Task: estimate the HISS result for orthorhombic Ta2VB4 in Immm, #71.
Answer: electronic density of states near the Fermi level (within about 0.2 eV) 0.253 states/eV per atom

Task: estimate the r2SCAN result for hexagonal vanadium digermanide in P6_222, #180.
Answer: bulk modulus K 145 GPa

Task: estimate the r²SCAN with HSE06 band edges result for W on Ta's site in Ta2Pd3Se8 in Pbam (in the growth that favours it most).
Answer: ΔEf(q = +1) with the Fermi energy at the VBM -0.23 eV and ΔEf(q = 0) with the Fermi energy at the VBM 0.76 eV

Task: estimate the r2SCAN result for hexagonal La3AgSnS7 in P6_3, #173.
Answer: electric field gradient Vzz at Sn -4.08 ×10²¹ V/m² and Sn quadrupolar asymmetry parameter ηQ 0.00

Q: What does PBEsol give for MgSc2SnO6 in R3 (at 8 GPa) (remark: without LO-TO splitting)?
A: The ω_max(Γ) is 668 1/cm.

Task: estimate the r2SCAN result for half-Heusler TaFeSb in F-43m.
Answer: phonon free energy Fph(50 K) 36 meV atom⁻¹, phonon free energy Fph(100 K) 33 meV atom⁻¹, phonon free energy Fph(200 K) 18 meV atom⁻¹, phonon free energy Fph(298 K) -8 meV atom⁻¹, phonon free energy Fph(600 K) -130 meV atom⁻¹ and phonon free energy Fph(1000 K) -350 meV atom⁻¹

Q: What does BEEF-vdW give for beta-brass (CuZn) in Pm-3m, #221?
A: The shear modulus (isotropic average) is 33.3 GPa, the Young's modulus of a randomly oriented polycrystal is 90.1 GPa, the isotropic Poisson's ratio is 0.355, the C11 is 113 GPa, the C12 is 98.4 GPa and the C13 is 98.4 GPa.
Experiment gives it a shear modulus of 36.9 GPa (298 K, Hill average of single-crystal elastic constants, ultrasonic), a Poisson's ratio of 0.356 (298 K, adiabatic, Hill average of single-crystal elastic constants, ultrasonic), a C11 of 129.1 GPa (bcc, single crystal, ordered) and a C12 of 109.7 GPa (single crystal). Experiment gives CuZn (bcc) a Young's modulus of 98.067 GPa (polycrystal).

Task: estimate the r²SCAN+rVV10 with HSE06 band edges result for I4/mmm Sr3Ti2O7(001) on Fm-3m SrS(100).
Answer: valence band offset (Sr3Ti2O7 relative to SrS) 0.0592 eV and conduction band offset (Sr3Ti2O7 relative to SrS) 0.0952 eV

Q: What does MACE-MPA-0 (machine-learned potential) give for Ti4Mo3Pt in Pmmm?
A: The lowest optical phonon frequency at Γ (imaginary shown as negative) is 76.19 1/cm.

Q: What does an estimate of Ce³⁺'s light (r²SCAN+U ΔSCF and a learned potential's force constants, scaled to measurement) give for trigonal Ba2(BO3)Br in P-3m1, #164?
A: The predicted energy of the 5d–4f luminescence of Ce³⁺ is 3.54 eV.

Q: What does r2SCAN give for La2Ru2Ga in Cmce?
A: The Re(ε) at 633 nm is 2.4 and the dielectric loss factor ε″ at 633 nm wavelength is 28.

Q: What does r²SCAN+rVV10 shifted to the HSE06 gap give for Fr2RbAsI6 in Fm-3m?
A: The long-wavelength refractive index is 2.13, the high-frequency dielectric constant ε∞ is 4.52, the refractive index n (λ = 589 nm) is 2.30, the Abbe number is 7.3, the direct absorption edge (α = 1 μm⁻¹) is 3.07 eV and the calculated excess of the optical onset over the energy gap is 0.00 eV.

Task: estimate the SevenNet-0+D3(BJ) (machine-learned potential) result for orthorhombic PNO2F6 in Cmmm, #65 (external pressure of 2 GPa).
Answer: lowest optical phonon frequency at Γ (imaginary shown as negative) 17.96 1/cm

Q: What does r2SCAN give for hexagonal SrPt2Cd3 in P6/mmm, #191?
A: The lowest optical phonon frequency at Γ (imaginary shown as negative) is 56.64 1/cm.

Task: estimate the r²SCAN+SOC result for orthorhombic Ba2Au4ZnGaIn2 in C222, #21 (+2% (001) biaxial strain, out-of-plane dimension fixed).
Answer: electronic density of states near the Fermi level (within about 0.2 eV) 0.532 states/eV per atom, elastic strain energy 8.030 meV atom⁻¹ and average in-plane stress (tensile positive) 2.446 GPa

Task: estimate the HSE06 result for trigonal HgNpSnI6 in P312, #149.
Answer: calculated min. direct gap 0.50 eV